## Sr8GaAl2 [C2/m]
DFT-r2SCAN results
formation energy: -0.17 eV/atom

## rhombohedral Ni<sub>16</sub>MgY<sub>2</sub> [R3m, no. 160]
DFT-r2SCAN results
formation energy: -0.19 eV/atom

## orthorhombic CaBa<sub>2</sub>As<sub>2</sub> [Ibam, no. 72]
DFT-PBEsol results
formation energy: -1.10 eV/atom

## tetragonal Au<sub>2</sub>Y [I4/mmm, no. 139]
PET-OMATPES (a learned potential that was trained on r2SCAN), at its own relaxed structure and not DFT's results
formation energy: -0.93 eV/atom
measured: formation enthalpy -253.8 kJ/mol (high-temperature direct synthesis calorimetry)

## rhombohedral YKSSe [R3m, no. 160]
DFT-PBEsol results
formation energy: -1.85 eV/atom

## NaLiTa2S4 [P-3m1]
DFT-PBEsol results
formation energy: -1.32 eV/atom

## GaZr2(PO4)3 [R-3c]
DFT-r2SCAN results
formation energy: -2.78 eV/atom

## PdScAlTe5 [P-1]
r2SCAN+rVV10 results
formation energy: -0.61 eV/atom